## Ru2NiSnSi2 (space group P4/mmm, #123), at the lattice parameters of Ru2NiGeSi2
PBEsol results
remark: doubtful: a control may not isolate what it is meant to, or may not be quite as described
bulk modulus K: 305 GPa

## Ba3In2TeO9 (space group P-3m1)
r²SCAN results
bulk modulus K: 133 GPa

## SnGe2S6 (space group C2/c, #15)
MACE-MPA-0+D3(BJ) (machine-learned potential) results
bulk modulus K: 23 GPa

## Rb3AuPb4 (space group Pmmn, #59)
r²SCAN results
bulk modulus K: 14 GPa

## GeSi4H2 (space group P3m1, #156)
r2SCAN+D4 results
bulk modulus K: 33 GPa

## YZn6Ga2 (space group P4/mmm, #123)
r²SCAN results
bulk modulus K: 87 GPa

## K2CuCl3 (space group Pnma, #62)
r2SCAN+rVV10 results
bulk modulus K: 26 GPa

## Hf3SiC2 (space group P63/mmc, #194)
r²SCAN results
bulk modulus K: 190 GPa

## MgMoO4·H2O (space group P-1, #2)
r²SCAN results
bulk modulus K: 54 GPa

## scheelite-type BaMoO4 (space group I41/a, #88)
optB88-vdW results
bulk modulus K: 64 GPa
experimental value: bulk modulus = 56 GPa (scheelite, high-pressure synchrotron powder X-ray diffraction)

## MgSc6Si2S14 (space group P3, #143)
r²SCAN results
bulk modulus K: 70 GPa

## Ba2Cu2GaF12 (space group P-1, #2)
r²SCAN results
bulk modulus K: 66 GPa

## Pb2TiSe2S2 (space group Fmm2, #42)
PET-OMat-S (machine-learned potential) results
bulk modulus K: 25 GPa

## YPd4CuSn2 (space group R-3m, #166)
r²SCAN results
bulk modulus K: 113 GPa

## Ba5(AsO4)3Cl (space group P63/m, #176)
r²SCAN results
bulk modulus K: 60 GPa

## Sr3ZrSn12O16 (space group P1)
r²SCAN results
bulk modulus K: 30 GPa